According to PBEsol+DMFT, monoclinic VZr₂Hf₂N₅ (C2/m) has a Sommerfeld constant of 31.97 mJ/(mol K²). At the r2SCAN level, tetragonal TaY₄N₅ (I4) shows an energy above the ground-state hull of 63 meV atom⁻¹, a crystal binding energy relative to isolated atoms of 6.61 eV atom⁻¹, a DOS(EF) of 0.22 per eV per atom, a bare electronic specific heat coefficient γ of 5.3 mJ/(mol K²), a ρ of 7.36 g cm⁻³ and a SOC-corrected formation energy of -1.774 eV atom⁻¹. At the r2SCAN level, monoclinic SnLaF₇ (P2₁/c) shows a vibrational contribution to the entropy at 50 K of 24.3 J/(mol K), a vibrational contribution to the entropy at 100 K of 78.3 J/(mol K), a vibrational contribution to the entropy at 200 K of 173.7 J/(mol K), a vibrational contribution to the entropy at 298 K of 245.7 J/(mol K), a vibrational contribution to the entropy at 600 K of 389.7 J/(mol K) and a vibrational contribution to the entropy at 1000 K of 501.3 J/(mol K). According to r2SCAN, monoclinic IrAgS₂ (P2₁/m) has an isochoric molar heat capacity at 50 K of 26.0 J/(mol K), an isochoric molar heat capacity at 100 K of 48.4 J/(mol K), an isochoric molar heat capacity at 200 K of 77.2 J/(mol K), an isochoric molar heat capacity at 298 K of 88.0 J/(mol K), an isochoric molar heat capacity at 600 K of 96.4 J/(mol K) and an isochoric molar heat capacity at 1000 K of 98.4 J/(mol K). At the r2SCAN+rVV10 level, C5H9N2NaO6 (P-1) shows a vibrational contribution to the entropy at 50 K of 34 J/(mol K), a vibrational contribution to the entropy at 100 K of 97 J/(mol K), a vibrational contribution to the entropy at 200 K of 209 J/(mol K), a vibrational contribution to the entropy at 298 K of 301 J/(mol K), a vibrational contribution to the entropy at 600 K of 529 J/(mol K) and a vibrational contribution to the entropy at 1000 K of 748 J/(mol K). According to r2SCAN, hexagonal Tc₂Y (P6₃/mmc) has an energy above the ground-state hull of 0.0 meV atom⁻¹, a crystal binding energy relative to isolated atoms of 5.72 eV atom⁻¹, a DOS(EF) of 1.14 per eV per atom, a bare electronic specific heat coefficient γ of 8.04 mJ/(mol K²) and a ρ of 8.60 g cm⁻³. According to r2SCAN, SrCa2Mg2Ga2 (R-3m) has an energy above the ground-state hull of 46 meV atom⁻¹, a crystal binding energy relative to isolated atoms of 2.46 eV atom⁻¹, a DOS(EF) of 0.32 per eV per atom, a bare electronic specific heat coefficient γ of 5.25 mJ/(mol K²) and a ρ of 2.97 g cm⁻³. At the r2SCAN+rVV10 level, TiCl4 (P21/c) shows a vibrational contribution to the entropy at 50 K of 40.0 J/(mol K), a vibrational contribution to the entropy at 100 K of 87.5 J/(mol K), a vibrational contribution to the entropy at 200 K of 151.0 J/(mol K), a vibrational contribution to the entropy at 298 K of 193.5 J/(mol K), a vibrational contribution to the entropy at 600 K of 275.5 J/(mol K) and a vibrational contribution to the entropy at 1000 K of 338.0 J/(mol K). At the PBEsol+DMFT level, the (10-11) surface of Co2Al3 (R-3m) (9.4 Å film) shows a Sommerfeld constant of 30.245 mJ/(mol K²). At the r2SCAN level, monoclinic AlCuNi₃Y (P2/m) shows an energy above the ground-state hull of 8 meV atom⁻¹, a crystal binding energy relative to isolated atoms of 4.71 eV atom⁻¹, a DOS(EF) of 0.60 per eV per atom, a bare electronic specific heat coefficient γ of 8.46 mJ/(mol K²) and a ρ of 6.96 g cm⁻³. At the r2SCAN level, tetragonal InAg₂F₆ (P4₂/mnm) shows an energy above the ground-state hull of 27 meV atom⁻¹, a crystal binding energy relative to isolated atoms of 3.42 eV atom⁻¹, a DOS(EF) of 0.32 per eV per atom, a bare electronic specific heat coefficient γ of 6.84 mJ/(mol K²) and a ρ of 5.42 g cm⁻³. At the PBEsol+DMFT level, rhombohedral PdRhO₂ (R-3m) (-0.8% [0001] uniaxial strain) shows a Sommerfeld constant of 1.836 mJ/(mol K²). At the r2SCAN, harmonic level, monoclinic Sc₆C₂O₃ (C2/m) shows a ratio of the frequencies just above and just below the lowest phonon gap in r2SCAN (1 for a gapless spectrum) of 1.06, a phonon zero-point energy computed with the r2SCAN functional of 63.3 meV atom⁻¹ and an entropy of lattice vibrations at 298 K at the r2SCAN level of 190 J/(mol K). At the PBEsol+DMFT level, monoclinic Ni₂Ag₂W (C2/m) (-2% biaxial strain parallel to (001)) shows a Sommerfeld constant of 2.775 mJ/(mol K²). At the r2SCAN level, Ca5Ag3 (I4/mcm) shows an energy above the ground-state hull of 0.0 meV atom⁻¹, a crystal binding energy relative to isolated atoms of 2.64 eV atom⁻¹, a DOS(EF) of 0.64 per eV per atom, a bare electronic specific heat coefficient γ of 12.08 mJ/(mol K²) and a ρ of 3.68 g cm⁻³. According to PBEsol, cubic PtBi₂ (Fm-3m) has a frequency of the lowest Γ-point optical mode (negative values denote imaginary frequencies) of 101.7 cm^-1, an average linear CTE at 300 K of 11.76 ppm/K, a macroscopic Grüneisen parameter at 300 K of 2.153, an isobaric heat capacity at 300 K of 76.20 J/(mol K) and an entropy at 298.15 K of 147.27 J/(mol K). In experiments on PtBi2 (α), the linear thermal expansion coefficient is 11 10⁻⁶/K (293 K). According to r2SCAN+rVV10, SiO₂–B₂O₃–CaO–Al₂O₃ glass (62.8 mol% SiO₂, 13.4 mol% B₂O₃, 20.9 mol% CaO, 2.9 mol% Al₂O₃) (remark: a learned potential made the glass) has a phonon entropy at 300 K of 1.79 k_B per atom and a ZPE of 103 meV atom⁻¹. According to PBEsol+DMFT, GaMo₂C MAX phase (P6₃/mmc) has a Sommerfeld constant of 6.036 mJ/(mol K²). According to PBEsol+DMFT, Ti3Pb (Pm-3m) has a Sommerfeld constant of 20.192 mJ/(mol K²). According to r2SCAN, tetragonal In₈CoY₂ (P4/mmm) has an energy above the ground-state hull of 0.0 meV atom⁻¹, a crystal binding energy relative to isolated atoms of 3.31 eV atom⁻¹, a DOS(EF) of 0.37 per eV per atom, a bare electronic specific heat coefficient γ of 9.6 mJ/(mol K²) and a ρ of 7.61 g cm⁻³. Measurements on it find a Sommerfeld coefficient of 12 mJ/(mol K²) (on a polycrystal). At the PET-MAD, harmonic, on a structure that the potential relaxed and DFT didn't level, monoclinic Sn₃SiO₅ (C2) shows an edge ratio ν_high/ν_low of the lowest-lying vibrational band gap predicted by an ML potential (1 for a gapless spectrum) of 1.08, a ZPE (MLIP) of 63.6 meV atom⁻¹ and a MLIP vibrational entropy S_vib at 298 K of 215.1 J/(mol K). According to r2SCAN, rhombohedral Co₄MnVSi₂ (R-3m) has an energy above the ground-state hull of 8 meV atom⁻¹, a crystal binding energy relative to isolated atoms of 5.01 eV atom⁻¹, a DOS(EF) of 0.43 per eV per atom, a bare electronic specific heat coefficient γ of 8.08 mJ/(mol K²) and a ρ of 7.46 g cm⁻³. According to r2SCAN, orthorhombic AlMg₁₄CuO₁₆ (Pmmm) has an isochoric molar heat capacity at 50 K of 29 J/(mol K), an isochoric molar heat capacity at 100 K of 150 J/(mol K), an isochoric molar heat capacity at 200 K of 438 J/(mol K), an isochoric molar heat capacity at 298 K of 592 J/(mol K), an isochoric molar heat capacity at 600 K of 736 J/(mol K) and an isochoric molar heat capacity at 1000 K of 774 J/(mol K). According to r2SCAN, SrMg9Zn3 (C2/m) has an energy above the ground-state hull of 12 meV atom⁻¹, a crystal binding energy relative to isolated atoms of 1.76 eV atom⁻¹, a DOS(EF) of 0.36 per eV per atom, a bare electronic specific heat coefficient γ of 11.2 mJ/(mol K²) and a ρ of 2.95 g cm⁻³.